First-principles data

According to r2SCAN+rVV10 with independent particles and HSE06's gap, Tc4O11F6 in P-1 has an electronic permittivity by independent particles of 5.15, a Abbe number of 11.0, a spread of the onset of absorption between polarisations of 0.19 eV, a limiting solar efficiency of a film 500 nm thick of 2.9 % and an absorption coefficient at 589 nm of 0.00 per μm.
According to r²SCAN, SrCu2O3 in Pmmm has a volume of 13.1 Å³ per atom.
According to r²SCAN, CeMgHg2 in Fm-3m (remark: the magnetic order is undecided) has a largest atomic moment of 1.01 μB, a magnetisation of 0.12 T, a size of the spin polarisation at Fermi level of 28 % and a lead of parallel spins over the best other order of 0.0 meV per magnetic atom.
At the BSE on r2SCAN level, PSF3 in P-3m1 shows a linear dichroism of the P K edge of 1.544 Mb and a depth of the P K edge's first peak under the conduction band by the Bethe-Salpeter equation of 4.9 eV.
According to optB86b-vdW, TlGaS2 in I4/mcm has an energy of formation of -0.64 eV per atom.
At the r2SCAN+rVV10 level, Be3O2F2 in Cmc21 shows a density of 2.86 g/cm³ and a cohesive energy of 5.94 eV/atom.
According to r²SCAN, Li6PCl3 in C2/m has a net moment of 0.00 μB per atom.
At the r²SCAN level, terbium disulfide in P21/c shows a density of 6.08 g/cm³ and an energy above competing phases of -5 meV/atom.
According to PET-OMAD-S (machine-learned potential), wurtzite magnesium telluride has a shear modulus (Hill average) of 11.44 GPa, a Young's modulus (Hill average) of 31.06 GPa, an elastic constant C11 of 52.37 GPa, an elastic constant C12 of 30.93 GPa, an elastic constant C13 of 25.38 GPa and an elastic constant C33 of 59.15 GPa.
At the the learned potential PET-MAD, at its own relaxed structure and not DFT's level, Cs2TiTe2S in Cmc21 shows a volume in a learned potential, at its own relaxed structure of 40.72 Å³ per atom, a formation energy in a learned potential, at its own relaxed structures of -1.302 eV per atom and an energy above rivals in a learned potential, at its own relaxed structures of 37 meV per atom.
According to PBEsol, the (100) surface of SiGeO4 in Cmmm (6.1 Å film) has a calculated smallest direct gap of 2.911 eV.
According to r2SCAN+U, Cr2VO5 in C2/c has a density of 4.87 g/cm³ and an energy above competing phases of 29 meV/atom.
At the r2SCAN+rVV10 level, KLaHgSe3 in R3m shows an energy of formation of -1.44 eV per atom.
According to r²SCAN, YCu3Ni4O12 in Im-3 has a net moment of 0.20 μB per atom.
According to DD-r2SCANH with spin-orbit coupling, KBaAs in P63/mmc has a calculated band gap of 1.47 eV.
At the PET-OMat-S (machine-learned potential) level, beta-silicon nitride (P63/m starting geometry) shows a volume of 10.6 Å³ per atom. Experimentally, Si3N4 (P63/m) has a volume of 10.39 Å³/atom (200 K, diffraction).
At the r²SCAN level, LiMg2Ga3 in P63/mmc shows a calculated band gap of 0.00 eV.
At the PET-OMat-S (machine-learned potential) level, hexagonal WC in P-6m2 (at 7.5 GPa) (remark: without LO-TO splitting) shows a top optical phonon of 631 cm⁻¹.
According to r²SCAN, TiNbCN in P4/mmm has a bulk modulus of 301 GPa.
According to PBEsol, TiP-type zirconium monoarsenide in P63/mmc (+2% biaxial strain in (0001), no Poisson relaxation) has a mean distance to the nearest neighbour of 2.712 Å, a shortest distance from Zr to its first shell of neighbours of 2.678 Å and a longest distance from Zr to its first shell of neighbours of 2.813 Å.
According to PBEsol, CsCl-type LiAg in Pm-3m has a resistivity at 300 K of 7.4 μΩ cm.
According to r²SCAN, MnFeP in P4/nmm has a volume of 12.8 Å³ per atom.
At the r²SCAN level, Cs2Cd3Pb in Pmma shows a density of 5.93 g/cm³, an energy above competing phases of 72 meV/atom, a cohesive energy of 1.38 eV/atom and a states at Fermi level of 0.38 per eV per atom.
At the PBEsol level, zinc aluminate spinel in Fd-3m (+2.4% uniaxial strain parallel to [001]) shows a density of 4.553 g/cm³, a mean distance to the nearest neighbour of 1.919 Å, a shortest distance from O to its first shell of neighbours of 1.913 Å, a longest distance from O to its first shell of neighbours of 1.955 Å and a mean transverse strain of -0.824 %. Experiment gives unstrained ZnAl2O4 (gahnite, Fd-3m) a density of 4.55 g/cm³ (given as specific gravity).
According to r²SCAN, Te3S in P3121 has an energy of formation of 0.03 eV per atom.
According to rev-vdW-DF2, GaAlO3 in R3m (+1.5% biaxial strain in (0001), no Poisson relaxation) has a mean distance to the nearest neighbour of 1.878 Å, a shortest distance from Al to its first shell of neighbours of 1.917 Å and a longest distance from Al to its first shell of neighbours of 2.115 Å.
At the AFQMC on cohesion (with the RPA's size correction) level, cadmium metaarsenate in P-31m shows a cohesive energy by AFQMC of 4.11 eV per atom and a share of the cohesive energy that comes from correlation of 56 %.
At the PBE level, CuB6S3 in R-3 shows a density of 3.06 g/cm³, an energy above competing phases of 104 meV/atom and a cohesive energy of 5.16 eV/atom.
At the r2SCAN+rVV10 level, Pd2BrCl3 in P-1 shows a volume of 23.9 Å³ per atom.
At the r²SCAN level, ReMnAl4 in P6422 shows a density of 6.78 g/cm³, an energy above competing phases of 77 meV/atom, a cohesive energy of 4.47 eV/atom and a states at Fermi level of 0.37 per eV per atom.
At the vdW-DF-C09 level, a sheet of CrPCl (parallel bilayer, P-on-Cl stacking) shows a largest spin moment on one atom of 2.443 μB.
According to PBE, Sr3MoO6 in P21/c (spin-restricted) has an energy of formation of -2.62 eV per atom.